Calculated properties

We ran r²SCAN on Ru_i migration in monoclinic ZrO2 (P21/c, No. 14) (+1 charge state, unpaired electrons: 1) and found that its 2D migration barrier in the (1 0 0) plane is 2.95 eV and its upper limit of the migration energy for three-dimensional diffusion is 3.54 eV.
We ran HSE06 on interstitial O adjacent to a substitutional C impurity at the N site in beta-Si3N4 (P63/m, No. 176) (remark: the host may rearrange around C_N–O_i(-3)) and found that its total spin moment for q = -3 is 0 μ_B.
We ran r²SCAN on tetragonal Pa2Cs3O5F2 (I4/mmm, No. 139) and found that its N(EF) including spin-orbit coupling is 0.90 per eV per atom.
We ran r2SCAN with independent particles and HSE06's gap on monoclinic TiAgLiO3 (C2/m, No. 12) (gap: HSE06, wavelength: 589, thickness: 500) and found that its variation of the optical absorption onset with polarisation is 0.08 eV, its absorption coefficient at 589 nm is 0.00 per μm, its maximum theoretical power conversion efficiency (PCE) of a solar absorber layer 500 nm thick is 2.5 %, its independent-particle electronic dielectric constant is 5.47 and its Abbe number is 14.2.
We ran r2SCAN with HSE06 band edges on LaZn on β-Ga2O3 (001) (remark: this method failed its lab check) and found that its p-type Schottky barrier is 4.21 eV.
When C4H9N7 (P21/m) at ambient pressure is measured, the volume is 9.42 Å³/atom (273 K, diffraction). When monoclinic C4H9N7 (P21/m, No. 11) (under 6 GPa pressure) is calculated with MACE-MPA-0+D3(BJ) (machine-learned potential) (remark: doubtful: it relaxed to a cell whose proportions differ from the given one's by over 8%), the atomic volume is 8 A^3/atom.
As measured, unstrained As2O3 (monoclinic, P21/c) has a band gap of 4.0 eV. We ran LDA on As2O3 (R3m) (-3% uniaxial strain along [1-100], other dimensions held) (remark: doubtful: it relaxed to a cell whose proportions differ from the given one's by over 8%) and found that its calculated Eg^dir is 2.400 eV.
We ran PBEsol on Sr3Al2As4 (C2/c) (at 1.5 GPa) and found that its lowest zone-center optical phonon frequency (negative if imaginary) is 56.81 cm^-1.
When tetragonal Np2O2BrCl (P4mm, No. 99) is calculated with r2SCAN shifted to the HSE06 gap, the long-wavelength refractive index is 2.18, the high-frequency relative permittivity is 4.75, the index of refraction at 589 nm is 2.29, the Δn(λ → ∞) is 0.103, the birefringence (λ = 589 nm) is 0.146 and the direct absorption edge (α = 1 μm⁻¹) is 2.76 eV.
When Ti2WCo6Ni3 (R3m) is calculated with EAM (force field), the lowest zone-center optical phonon frequency (negative if imaginary) is 69.32 cm^-1.
When tetragonal Ir3Os3SrBa2B6 (I-4m2, No. 119) is calculated with r²SCAN, the total magnetic moment per atom is 0.0 μB per atom.
When K3LaGe2O7 (P63/mmc) is calculated with r2SCAN with spin–orbit coupling, the spin-splitting energy ΔE (VB) is 0.00 meV, the linear-in-k valence-band spin-splitting parameter is 0.00 eV Å, the SOC-induced conduction-band spin splitting is 0.00 meV and the spin-splitting coefficient αCB is 0.00 eV Å.
We ran HSE06 on triclinic C18H28CoF6O6 (P-1, No. 2) and found that its calculated VBM–CBM gap is 3.8 eV.
When tetragonal IrRh2Mn (I4/mmm, No. 139) is calculated with r²SCAN, the N(EF) including spin-orbit coupling is 0.90 per eV per atom and the E_coh (SOC) is 5.28 eV per atom.
When rhombohedral Fr3B12H12Br (R-3m, No. 166) is calculated with r²SCAN, the ΔEf is -0.5 eV per atom.
We ran r2SCAN shifted to the HSE06 gap with spin–orbit coupling on tetragonal LuOI (P4/nmm, No. 129) and found that its direct absorption edge (α = 1 μm⁻¹) is 4.60 eV, its calculated blueshift of the absorption onset from the bandgap is 0.61 eV, its direct absorption edge (α = 10 μm⁻¹) is 5.11 eV, its direct absorption coefficient at 589 nm is 0.00 per μm and its η_max of an ideal 0.5 μm thick solar cell (direct transitions only) is 0.0 %.